Computed values

- Nb2Pd3Pt3 in Pmmn, 2 + 2 superlattice: r²SCAN+D3(BJ) density of states within about 0.4 eV of the Fermi level 0.478 states/eV per atom
- Sc3Cu4Sn2 in P-62m: r2SCAN meta-GGA reflectance (450 nm) 46 %, reflectance (550 nm) 50 %, reflectance (633 nm) 52 %, reflectance (650 nm) 53 %
- CaLaON in P4/mmm: r2SCAN meta-GGA field gradient Vzz (N) 2.33 ×10²¹ V/m², field gradient's asymmetry (N) 0.00, quadrupole coupling size (N) 1.15 MHz, highest NQR line (N) 0.863 MHz
- Ag2MgSiTe4 in I-4: HSE06 hybrid DFT calculated band gap 1.78 eV
- TaNbN2 in Imm2, (001) in-plane biaxial strain of +1.6%: PET-MAD-S 1.6 (machine-learned potential) energy relative to the unstrained cell 10.68 meV/atom, mean in-plane stress, positive in tension 9.682 GPa
- KTiTe2 in P-3m1: r2SCAN meta-GGA density 4.63 g/cm³, cohesive energy 3.55 eV/atom
- NiHf in P21/m: HSE06 hybrid DFT formation energy -0.48 eV/atom [observed: NiHf (Cmcm): formation enthalpy -96.6 kJ/mol, or -0.5006 eV/atom (298 K, direct synthesis calorimetry)]
- B2 ScPd, (110) slab: r2SCAN meta-GGA surface energy 1.28 J/m2
- hafnium titanate (HfTiO4) in P2/c, oxygen vacancy, 4g site at (0.24, 0.08, 0.59): HSE06 hybrid DFT (remark: further charges may be stable) transition level above valence band (+2/+1) 3.60 eV, transition level below conduction band (+2/+1) 1.23 eV, transition level above valence band (+1/0) 4.38 eV
- CdHg4Zn3Te8 in Cm, antimony incorporated on the mercury sublattice (site 1 of 4), sublattice concentration 1/12: r²SCAN+rVV10 (remark: doubtful: it includes the strain energy of another functional's geometry) substitution energy 1.53 eV
- Pm-3m ThRh3(111) on Fm-3m Mg2Ge(111): r²SCAN+rVV10 shortest distance across 2.50 Å, interface dipole 1.08 eV
- non-crystalline Si0.54P0.3Ti0.16O2.15: r²SCAN+rVV10 (remark: a learned potential made the glass) electronic dielectric constant 2.52, static dielectric constant 5.47
- Y2MgTiN in P4/mmm: r2SCAN meta-GGA quadrupole coupling size (N) 1.70 MHz, highest NQR line (N) 1.28 MHz
- CaY4S6 in Cmcm: r2SCAN meta-GGA permittivity at 633 nm (ε1) -0.62, permittivity at 633 nm (ε2) 4.2
- MnAl2 in Fddd, (010) slab, slab thickness = 7.9 Å: HSE06 hybrid DFT density of states within about 0.2 eV of the Fermi level 0.318 states/eV per atom, spin polarisation near the Fermi level -30.89 %, largest spin moment on one atom 3.693 μB
- C8H20Cl4MoO2 in P21/c: r²SCAN+rVV10 mean Bader charge (Mo) 2.06 e, mean Bader charge (H) 0.05 e, mean Bader charge (C) 0.18 e, mean Bader charge (O) -1.09 e, mean Bader charge (Cl) -0.59 e
- cubic pyrochlore Cd2Re2O7: HSE06 hybrid DFT magnetic moment 0.36 μB/atom
- CrB-type PrGa: r2SCAN meta-GGA elastic constant (C44) 16.8 GPa, elastic constant (C55) 48.8 GPa, elastic constant (C66) 24.7 GPa
- Li2TlBiO4 in I-42m: HISS+SOC volume 13.0 Å³/atom
- Ba4O3 in P-43m: MACE-MPA-0 (machine-learned potential) shear modulus (Hill average) 9.24 GPa, Young's modulus (Hill average) 24.44 GPa, elastic constant C11 30.78 GPa, elastic constant C12 19.01 GPa, elastic constant C44 12.50 GPa, Poisson's ratio (Hill average) 0.322
- CsWN2 in Fd-3m: r²SCANh largest atomic moment 0.19 μB, magnetisation 0.07 T
- Na2LaAcSe4 in P2/m: r²SCAN+rVV10 electron effective mass 0.63 m_e
- SiGe in Amm2, shear strain of +1.5% between the [100] and [001] directions: DFT (PBEsol) lowest optical phonon at the zone centre (negative if imaginary) 64.58 cm⁻¹
- Zn2LaPtGa in I4mm: r2SCAN meta-GGA resistivity times mean free path, ρλ (along c) 13.59 10⁻¹⁶ Ω m²
- Re2P in Pnma: BEEF-vdW volume 13.8 Å³/atom [observed: volume 13.62 Å³/atom (diffraction)]
- BaMg3TiN4 in Cm: r²SCAN shifted to the HSE06 gap refractive index at 589 nm (along b) 2.42, refractive index at 589 nm (perpendicular to the ab plane) 2.47, refractive index at 589 nm (along a) 2.55
- junction between Zn0.875Cd0.125Se0.1875Te0.8125 and InAs grown on InAs(110): HSE06 + spin-orbit coupling hole barrier from the first layer into the second -0.198 eV, calculated first layer's gap 1.691 eV, calculated second layer's gap 0.300 eV
- TiS2 in R-3m: r²SCAN+rVV10 volume 19.9 Å³/atom [observed: TiS2 (C2/m): volume 39.12 Å³/atom (diffraction)]
- Ba2Mn2As2O in C2/m: r2SCAN meta-GGA energy above hull 0.0 meV/atom, cohesive energy 4.25 eV/atom, density 5.65 g/cm³
- CdGa4As4S in R3m: r²SCAN+rVV10 bulk modulus 72 GPa
- Mn2Ge in P63/mmc, gallium incorporated on the germanium sublattice, sublattice concentration 1/12: r2SCAN meta-GGA (remark: doubtful) substitution energy -0.16 eV
- Y3Pt4Zn2 in C2/m: r2SCAN meta-GGA field gradient Vzz (Zn) 5.25 ×10²¹ V/m², field gradient's asymmetry (Zn) 0.61, quadrupole coupling size (Zn) 15.5 MHz, highest NQR line (Zn) 4.37 MHz